Calculated properties

## Ni<sub>2</sub>GeTe (space group R3m)
r²SCAN results
bulk modulus: 74 GPa

## intermetallic Fe<sub>2</sub>Rh<sub>6</sub>Ir (space group C2/m)
r²SCAN results
bulk modulus: 251 GPa

## As2S2Se (space group R-3m)
rev-vdW-DF2 results
bulk modulus: 41 GPa

## copper pyrovanadate (space group Fdd2)
r²SCAN results
bulk modulus: 81 GPa
expt.: Cu2V2O7 (phase not stated): bulk modulus = 64 GPa

## intermetallic TaAgNi<sub>2</sub> (space group I4/mmm)
MACE-MPA-0 (machine-learned potential) results
bulk modulus: 189 GPa

## yttrium nickel hydride (YNiH<sub>3</sub>) (space group Cmcm)
r²SCAN results
bulk modulus: 105 GPa

## Ca<sub>11</sub>C<sub>2</sub>N<sub>10</sub> (space group P4<sub>2</sub>/mnm)
r²SCAN results
bulk modulus: 76 GPa

## YbCu2Si2 (space group I4/mmm)
r²SCAN results
bulk modulus: 111 GPa
expt.: bulk modulus = 168 GPa

## barium strontium sulfide (BaSrS<sub>2</sub>) (space group P4/nmm)
r2SCAN+rVV10 results
bulk modulus: 50 GPa

## Na<sub>2</sub>HCl (space group P4/mmm)
r²SCAN results
bulk modulus: 26 GPa

## CaPtGa6 (space group P4/mmm)
PBEsol results
bulk modulus: 78 GPa

## CuAl(SO4)2Cl·14H2O (space group P-1)
r2SCAN+rVV10 results
bulk modulus: 33 GPa

## CaRu2GeC (space group Cmcm)
r²SCAN results
bulk modulus: 155 GPa

## Ba3Cr2ZrO9 (space group C2)
r2SCAN+U results
bulk modulus: 151 GPa

## intermetallic Ca<sub>8</sub>Ag<sub>2</sub>Ga (space group C2/m)
r²SCAN results
bulk modulus: 26 GPa

## zincblende manganese mononitride (space group F-43m)
PBEsol results
bulk modulus: 297 GPa
expt.: MnN (I4/mmm): bulk modulus = 173 GPa (powder, X-ray diffraction in a diamond anvil cell)

## tantalum niobium nitride (TaNb<sub>2</sub>N<sub>3</sub>) (space group P6<sub>3</sub>/mmc)
r²SCAN results
bulk modulus: 342 GPa

## V<sub>2</sub>BN (space group Cmcm)
r²SCAN results
bulk modulus: 268 GPa

## lanthanum gallium oxide (La<sub>3</sub>GaO) (space group P4/mmm)
PBEsol results
bulk modulus: 58 GPa

## Nb5S4 (space group I4/m)
r²SCAN results
bulk modulus: 143 GPa

## MnCu<sub>2</sub>SiS<sub>4</sub> (space group I-42m)
r²SCAN results
bulk modulus: 83 GPa

## Zr2Ir3In2 (space group R-3m)
HSE06 results
bulk modulus: 167 GPa

## scandium monotelluride (space group P6<sub>3</sub>/mmc)
r²SCAN results
bulk modulus: 69 GPa

## bismuth manganese tin oxide (BiMn<sub>2</sub>SnO<sub>6</sub>) (space group P1)
r2SCAN+U results
bulk modulus: 133 GPa